compound	symmetry	functional	result	experimental value
poitevinite (CuSO4·H2O)	-	r²SCAN shifted to the HSE06 gap	index of refraction at 589 nm along a principal axis tilted 40° from b 1.64; refractive index n for 589 nm light polarised at 11° to the c axis 1.69; n(589 nm) at 24° from the a axis 1.73	-
TiO2	Pnma	r²SCAN shifted to the HSE06 gap	index of refraction for a-polarized light (589 nm) 2.43; refractive index at 589 nm for light polarized along b 2.60; refractive index n_c at 589 nm 2.35	TiO2 (P42/mnm): refractive index = 2.61 (at 589 nm, in the basal plane); TiO2 (rutile, P42/mnm): refractive index = 2.899 (at 598 nm, along c, 298 K)
KSb3O5	P21/c	r²SCAN shifted to the HSE06 gap	n(589 nm) at 28° from the a axis 2.00; refractive index at 589 nm for light polarized along b 2.05; refractive index n for 589 nm light polarised at 58° to the c axis 2.11	-
LiTl3Pu2S6	C2/m	r²SCAN+rVV10 shifted to the HSE06 gap	refractive index n for 589 nm light polarised at 12° to the c axis 3.09; refractive index at 589 nm for light polarized along b 3.33; n(589 nm) at 29° from the a axis 3.45	-
Ag2HgSiSe2S2	C2	r²SCAN shifted to the HSE06 gap	refractive index n for 589 nm light polarised at 48° to the c axis 2.87; refractive index at 589 nm for light polarized along b 2.93; n(589 nm) at 23° from the a axis 3.02	-
La2GdSbO7	Imma	r²SCAN shifted to the HSE06 gap	index of refraction for a-polarized light (589 nm) 1.99; refractive index at 589 nm for light polarized along b 2.01; refractive index n_c at 589 nm 2.00	-
MgFe2SbO6	P1	r²SCAN+U shifted to the HSE06 gap	n(589 nm) at 42° from the a axis 2.20; index of refraction at 589 nm along a principal axis tilted 27° from b 2.23; n(589 nm) at 52° from the a axis 2.25	-
Ca4Mg4O(PO4)4F3	C2	r²SCAN shifted to the HSE06 gap	n(589 nm) at 9° from the a axis 1.61; refractive index at 589 nm for light polarized along b 1.63; refractive index at 589 nm nearly normal to the ab plane 1.64	-